DFT results

monoclinic SnTiZr3 (P2_1/c, #14) was studied in DFT (r2SCAN), where its volume equals 21.7 Å³/atom. Ta3W2Mo (P3m1) was studied in PET-MAD-S 1.6 (machine-learned potential), where its Hill-averaged shear modulus G_H equals 71.65 GPa, its isotropic Young's modulus in the Voigt–Reuss–Hill (VRH) scheme equals 190.1 GPa, its elastic stiffness coefficient c11 equals 282.7 GPa, its elastic stiffness coefficient c12 equals 139.0 GPa, its elastic stiffness coefficient c13 equals 128.4 GPa and its elastic stiffness coefficient c33 equals 290.2 GPa. KFeF4 (Pnma) was studied in r2SCAN+U, where its volume equals 15.1 Å³/atom. As measured, KFeF4 (Pmn21) has a volume of 15.11 Å³/atom (diffraction). orthorhombic AgLa4NSi (Cmcm, #63) was studied in DFT (r2SCAN), where its average Bader charge of La equals 1.39 e, its average Bader charge of Ag equals -1.74 e, its average Bader charge of Si equals -1.99 e and its average Bader charge of N equals -1.82 e. tetragonal Au2SiTe4 (I-42m, #121) was studied in r2SCAN+rVV10, where its Fermi-level DOS including spin-orbit effects equals 0.50 per eV per atom. Within r2SCAN+rVV10, tetragonal BeCu2GeSe4 (I-4, #82) is found to have a mass per unit volume of 5.45 g/cm3, a ΔE vs. competing phases of 7 meV/atom and a cohesive energy of the solid of 3.83 eV/atom. CrVO4-type InO4P was studied in DFT (r2SCAN), where its G equals 58 GPa and its modulus of elasticity equals 146 GPa. Within r2SCAN+rVV10 with HSE06 band edges, orthorhombic Sr3Sn2O7(100) grown on tetragonal Ba2SnO4(001) is found to have a valence band discontinuity ΔE_v (positive if higher in Sr3Sn2O7) of -0.110 eV and a conduction band discontinuity ΔE_c (positive if higher in Sr3Sn2O7) of -0.401 eV. Within DFT (r2SCAN), Mg2In3Sn (Fmmm) is found to have a volume of 24.4 Å³/atom. trigonal Cd2MgO3 (P-3m1, #164) was studied in DFT (r2SCAN), where its rms thermal displacement of Mg atoms parallel to c at 298 K equals 0.074 Å, its rms thermal displacement of Mg atoms normal to the c axis at 298 K equals 0.078 Å, its rms thermal displacement of Cd atoms parallel to c at 298 K equals 0.072 Å, its rms thermal displacement of Cd atoms normal to the c axis at 298 K equals 0.073 Å, its rms thermal displacement of O atoms parallel to c at 298 K equals 0.079 Å and its rms thermal displacement of O atoms normal to the c axis at 298 K equals 0.080 Å. Within DFT (r2SCAN), monoclinic AuSn2Sr6 (P2_1/c, #14) is found to have a ΔE_hull of 106 meV/atom, a cohesive energy of the solid of 2.89 eV/atom, a mass per unit volume of 4.35 g/cm3 and a ΔE_f with SOC of -0.593 eV/atom. the junction between Al0.75In0.25P and AlP0.25As0.75, pseudomorphic on AlAs(001) was studied in HSE06 with spin–orbit coupling, where its conduction band discontinuity ΔE_c (positive if higher in AlP0.25As0.75) equals 0.083 eV, its valence band discontinuity ΔE_v (positive if higher in Al0.75In0.25P) equals -0.187 eV, its calculated band gap E_g of Al0.75In0.25P equals 2.022 eV and its calculated band gap E_g of AlP0.25As0.75 equals 1.919 eV. A neutral Se vacancy (site 2 of 4) in InGaSe2 (P3m1) (32-atom cell, from the pure elements) was studied in r2SCAN+D3(BJ), where its energy of formation equals 2.38 eV. Within r2SCAN with spin–orbit coupling, holes in trigonal O6PtTeZn (P-31c, #163) is found to have a maximum PF/τ at 300 K of 21 ×10¹⁰ W/(m K² s), a maximum PF/τ at 600 K of 23 ×10¹⁰ W/(m K² s) and a maximum PF/τ at 900 K of 21 ×10¹⁰ W/(m K² s). monoclinic MgNd2O6Ru (P2_1/c, #14) was studied in DFT (r2SCAN), where its elastic constant C46 equals -3.5 GPa. The (1-10) surface of kermesite (Sb2OS2) (P-1) (ending in S over half a plane of Sb, SbO and S) was studied in r2SCAN+rVV10, where its vertical relaxation of surface sulfur (negative towards the centre of the slab) equals -0.04 Å. Within PET-OMat-S (machine-learned potential), tetragonal As2La2Ni2SiSn (P4mm, #99) is found to have a wavenumber of the lowest-lying optical phonon at the Brillouin zone centre (negative if imaginary) of 45.75 1/cm. Within hybrid DFT (HSE06), Mn on Si's site in Si2ON2 (Cmc21) (remark: further charges may be stable) is found to have a zero-phonon line for hole capture in charge state -2 of 3.78 eV, a relaxation energy for hole capture in charge state -2 of 1.04 eV, an average phonon energy ⟨ħω⟩ for hole trapping at a defect of charge -2 of 94 meV, a Huang–Rhys factor (lower bound) for hole capture in the -2 charge state of 11.1, a classical barrier for nonradiative hole capture in charge state -2 of 1.81 eV and a peak photon energy emitted if hole capture by the -2 charge state is radiative of 2.74 eV. ThScSn (P63/mmc) was studied in DFT (r2SCAN), where its volume equals 26.1 Å³/atom. Within DFT-PBEsol, tetragonal MgTe2Zn (P-4m2, #115) ([001] axis strained uniaxially by -2.4%) is found to have a wavenumber of the lowest-lying optical phonon at the Brillouin zone centre (negative if imaginary) of 53.73 1/cm, a lattice thermal conductivity at 300 K, averaged over x, y and z of 8.873 W/m-K, a phonon thermal conductivity κ_ph in the plane normal to c at 300 K of 9.613 W/m-K, a lattice thermal conductivity parallel to c (300 K) of 7.392 W/m-K and a κ_l,avg (300 K, no isotope scattering) of 9.154 W/m-K. Within r2SCAN+rVV10, monoclinic HfTe4V (P2/m, #10) is found to have a magnitude of m_s(V) with SOC of 1.81 μB and a spin contribution to the total magnetic moment with SOC of 1.56 μB per formula unit. monoclinic GaTe4V2 (C2/m, #12) was studied in r2SCAN+rVV10, where its mean Ga Bader volume equals 18.5 Å3, its mean V Bader volume equals 12.0 Å3 and its mean Te Bader volume equals 34.3 Å3. Within DFT (r2SCAN), rhombohedral Cu2GePt2 (R-3m, #166) is found to have an EFG tensor eigenvalue V_zz for Cu of 3.98 ×10²¹ V/m², a (V_xx − V_yy)/V_zz at the Cu site of 0.00, a size of the Cu NMR quadrupolar coupling C_Q of 21.2 MHz, a frequency of the uppermost Cu NQR line of 10.6 MHz, an EFG tensor eigenvalue V_zz for Ge of 7.33 ×10²¹ V/m² and a (V_xx − V_yy)/V_zz at the Ge site of 0.00. hexagonal CGaOY (P6_3mc, #186) was studied in DFT (r2SCAN), where its ΔH_f equals -1.57 eV/atom. Within r2SCAN+rVV10, triclinic AgB12H12 (P-1, #2) is found to have a ΔH_f of -0.08 eV/atom. Within r2SCAN+U, cubic NiO6Sr2Ta (Fm-3m, #225) is found to have a magnitude of m_s(Ni) with SOC of 1.24 μB and a spin contribution to the total magnetic moment with SOC of 1.00 μB per formula unit. monoclinic C3Cr2Mn4Zn3 (C2/c, #15) was studied in DFT (r2SCAN), where its average Bader charge of Cr equals 0.99 e, its average Bader charge of Mn equals 0.78 e, its average Bader charge of Zn equals -0.25 e and its average Bader charge of C equals -1.45 e. Within r2SCAN+U, rhombohedral Cl18K2MnNb6 (R-3, #148) is found to have an electron effective mass m* of 21.00 m_e. hexagonal CuLaO2 (P6_3/mmc, #194) was studied in AM05, where its ΔH_f equals -2.27 eV/atom. Within r2SCAN with spin–orbit coupling, cubic Hg3S4Zn (P-43m, #215) is found to have a r2SCAN+SOC band gap of 0.40 eV. Within r2SCAN+D4, rhombohedral Al4C5Hf2 (R-3m, #166) is found to have a net magnetic moment μ of 0.00 μB per atom. tetragonal Al5HfNi2 (I4/mmm, #139) was studied in hybrid DFT (HSE06), where its ΔH_f equals -0.63 eV/atom.